DFT results

Compound; Space group; System; experiment; Functional; Cell volume per atom [A^3/atom]
PtCo₂; I4₁/amd; -; -; r2SCAN meta-GGA; 13
CuAg₂GeS₄; Pmn2₁; -; -; r2SCAN meta-GGA; 21
W₂ZrS₅Se; Cm; +0.75% biaxial strain in the (001) plane; -; r2SCAN+rVV10; 20
SnInNb₂; Pm; -; -; r2SCAN meta-GGA; 22
Mg3BeTe4; P-43m; -; -; r2SCAN meta-GGA; 31
CuFrBr₃; I4/mmm; -; -; r2SCAN+rVV10; 30
D022 Ni₃Nb; -; -1% uniaxial strain along [001]; unstrained Ni3Nb (I4/mmm): volume 12.14 Å³/atom (diffraction); DFT (PBEsol); 12
Cu5Pt3Ni6; Cm; -; -; EAM (force field); 12
La₅GeBi₄; I4/m; -; -; r2SCAN+rVV10; 35
W2ZrPd4Ge2Si2; Immm; -; -; r2SCAN meta-GGA; 15
CuV2O6; P-1; -; -; DFT (PBEsol); 13
RhMoV₆; Cmmm; -; -; HSE06 hybrid DFT; 13
C₂₆H₄₂Cl₄N₄O; P1; -; -; r2SCAN+rVV10; 9
La2Al2O2Se3S; Pmc21; -; -; r2SCAN meta-GGA; 20
Co₂MoNb₃; Fmm2; -; -; r2SCAN meta-GGA; 15
Ta8Nb; I4/mmm; -; -; r2SCAN meta-GGA; 18
IrPd₇S₈; P4̄; -; -; r2SCAN meta-GGA; 17
PbSi₃CGe₃; Pmm2; +3.6% biaxial strain in the (100) plane; -; vdW-DF3-opt2; 22
Sc₂La₂Si₂O; I4/mmm; -; -; r2SCAN meta-GGA; 22
Ir₂VTa; P4/mmm; 4 + 4 superlattice; -; SOGGA; 14
ZnPd₇; Fm3̄m; -; -; r2SCAN meta-GGA; 15
Hf2Nb2C3N; Pmmm; -; -; r2SCAN meta-GGA; 12
AgAuIn2; P4/mmm; at 10 GPa; -; r2SCAN-L; 19
TaAgS₃; P2₁/m; -; TaAgS3 (Cmc21): volume 18.39 Å³/atom (diffraction); r2SCAN+rVV10; 19
Ga₂Pt₂LuSr; P3̄m1; -; -; SOGGA; 21
WNiMg₂O₆; R3; -; -; r2SCAN+U; 10
vanadyl arsenate; P2₁/c; -; volume 11.92 Å³/atom (298 K, diffraction); r2SCAN meta-GGA; 12
PdHoLaTe₃; P2₁/m; -; -; r2SCAN+rVV10; 29
Zn₃Cu₂PdSc₂Hf; Amm2; -0.75% biaxial strain in the (001) plane; -; r2SCAN meta-GGA; 16
LiNa₂Sb; P6₃/mmc; -; -; r2SCAN meta-GGA; 26
AcAgOS; P4/nmm; -; -; r2SCAN meta-GGA; 20
PdMg₂O₄; Cmmm; -; -; r2SCAN meta-GGA; 11